First-principles data

Crystal, Symmetry, Case, Method, Remark, Result, experiment
Y2NiC4 (yttrium nickel carbide), Ibam, -, r²SCAN, -, electric field gradient V_zz at Y -2.29 ×10²¹ V/m²; EFG asymmetry (Y) 0.75; electric field gradient V_zz at Ni 1.37 ×10²¹ V/m²; EFG asymmetry (Ni) 0.03; Ni quadrupolar coupling magnitude 5.38 MHz; frequency of the uppermost Ni NQR line 2.69 MHz, -
CoNi intermetallic, Pnma, -, PBEsol, -, ΔH_f -0.01 eV atom⁻¹, -
MnGa2Se2S2, P1, at 300 K, r²SCAN, -, lattice contribution to the thermal conductivity 8.4 W/m-K; κ_L (isotopically pure) 8.6 W/m-K; phonon thermal conductivity for a grain size of 100 nm 4.0 W/m-K; lattice heat diffusivity 5.2 mm²/s; isochoric volumetric heat capacity 1.62 MJ/(m³ K); C_v-weighted anharmonic phonon linewidth as % of frequency 1.1, -
CaMg5S6 (calcium magnesium sulfide), C2/m, -, r²SCAN, -, DOS effective mass m_d* of the conduction band 0.75 m_e; N_C (300 K) 1.6e+19 cm⁻³; energy distance from the lowest conduction band to the next 0.22 eV; hole mass 1.1 m_e; m_h* (DOS) 1.9 m_e; effective density of states at the valence band edge at 300 K 6.4e+19 cm⁻³, -
Ni3Pt intermetallic, I4/mmm, -, r2SCAN + spin-orbit coupling, -, orbital moment μ_L of Pt for spins parallel to the a axis 0.118 μB, -
Rh2CuSn intermetallic, P4/mmm, -, r²SCAN, -, mean atomic volume 14.7 Å³/atom, Rh2CuSn (Fm-3m): volume = 14.51 Å³/atom (diffraction)
CClN, P4/nmm, -, r2SCAN+D3(BJ), -, mean atomic volume 20.4 Å³/atom, CClN (Pmmn): volume = 21.63 Å³/atom (diffraction)
SrC2O4·H2O, P-1, hole transport, HSE06 + spin-orbit coupling, "The holes are so heavy that they may hop rather than move in bands, which the calculation assumes", thermopower at 900 K for a doping level of 1e+18 cm⁻³ 847 μV K⁻¹; thermopower at 900 K for a doping level of 1e+19 cm⁻³ 649 μV K⁻¹; thermopower at 900 K for a doping level of 1e+20 cm⁻³ 450 μV K⁻¹; thermopower at 900 K for a doping level of 1e+21 cm⁻³ 251 μV K⁻¹, -
Ga2AlVO6 (gallium aluminum vanadium oxide), C2/c, -, r2SCAN+U shifted to the HSE06 gap, -, long-wavelength refractive index 1.88; electronic dielectric constant 3.52; n(589 nm) 1.91; birefringence Δn at long wavelengths 0.070; Δn at 589 nm 0.076; V-number 42, -
(0 2 -1)-oriented ordered RuSn0.25Ge0.5Si0.25 surface, P1, -, r²SCAN, -, surface energy per unit area 1.71 J/m^2, -
Ca3IrAg2 intermetallic, Cmmm, -, r²SCAN, -, ΔH_f -0.29 eV atom⁻¹, -
C14H10Cl2Fe2O4Si, C2/c, Mössbauer hyperfine parameters of 57Fe, r2SCAN+rVV10, -, chemical isomer shift of Fe relative to metallic α-iron -0.13 mm/s; quadrupolar splitting for Fe 1.45 mm/s; electric field gradient V_zz at Fe 8.41 ×10²¹ V/m²; EFG asymmetry (Fe) 0.46, -
α-CuV2O6, P-1, -, G0W0 from r2SCAN, -, minimum spin-conserving direct band gap (r2SCAN+G0W0) 2.43 eV; spin splitting of the conduction band edge (r2SCAN+G0W0) 0.00 eV; r2SCAN+G0W0 band gap 2.40 eV; exchange splitting of the valence band maximum from G₀W₀ on top of r²SCAN 0.00 eV, -
Na2TmWO4(PO4), Ibca, -, r²SCAN, -, O 2p electron count per atom (filled states) 4.9; occupied O 2p band centre relative to the VBM -1.91 eV, -
VCoRuSi (vanadium cobalt ruthenium silicide), F-43m, -, r²SCAN, -, plasma frequency ω_p 1.55 eV; Fermi velocity v_F (rms) 1.74 ×10⁵ m/s; interconnect figure of merit ρλ 51.8 ×10⁻¹⁶ Ω m²; degree of spin polarization of the current 100 %, -
Ba2PrRuO6 (barium praseodymium ruthenium oxide), C2/m, -, r2SCAN and HSE06, -, electronic dielectric constant 5.04; lattice contribution to the permittivity ε_latt 22.4; refr. index 2.25; refractive index anisotropy (Δn) 0.012; sub-bandgap reflectance 0.147; high-frequency polarizability α_∞ 21.3 Å³ per formula unit, -
Bi3Ga5O12 (bismuth gallium oxide), Ia-3d, "substitutional silicon impurity at the gallium site, site 24d at 0.38 0 0.25", HSE06, further charges may be stable, (0/+) thermodynamic transition level above the valence band edge 4.10 eV; (0/+) thermodynamic transition level below the conduction band edge 0.31 eV, -
CoZn3 intermetallic, P63/mmc, "double counting: fixed, bands: r2scan, kelvin: 600", "r2SCAN+DMFT at 600 K with a fixed double counting, paramagnetic, with an assumed rate for phonons", with mostly assumed scattering, DMFT-calculated specific electrical resistance at 600 K 26 μΩ cm; DMFT Seebeck coefficient at 600 K -49 μV K⁻¹, -
AgInSnTe4, I-4, -, r2SCAN+rVV10, -, m_h* (harmonic average over directions) 0.224 m_e, -
HfNbSn4 intermetallic, I4/mcm, -, r²SCAN, -, mean net atomic charge of Hf from Bader analysis 1.23 e; mean net atomic charge of Nb from Bader analysis 0.48 e; mean net atomic charge of Sn from Bader analysis -0.43 e, -
Ba2Lu2O5 (barium lutetium oxide), P4/mmm, hole transport, r2SCAN + spin-orbit coupling, -, thermopower at 900 K for a doping level of 1e+18 cm⁻³ 823 μV K⁻¹; thermopower at 900 K for a doping level of 1e+19 cm⁻³ 625 μV K⁻¹; thermopower at 900 K for a doping level of 1e+20 cm⁻³ 427 μV K⁻¹; thermopower at 900 K for a doping level of 1e+21 cm⁻³ 234 μV K⁻¹, -
MgSnO (magnesium tin oxide), P4/nmm, -, r2SCAN+rVV10, -, mean atomic volume 19.7 Å³/atom, -
C5H8BrIN2OS, P-1, -, r2SCAN+rVV10, -, electric field gradient V_zz at Br 40.3 ×10²¹ V/m²; EFG asymmetry (Br) 0.06; Br quadrupolar coupling magnitude 301 MHz; frequency of the uppermost Br NQR line 151 MHz, -
Cd2TiO4 (cadmium titanium oxide), Fd-3m, -, r²SCAN, -, ΔH_f -2.13 eV atom⁻¹, -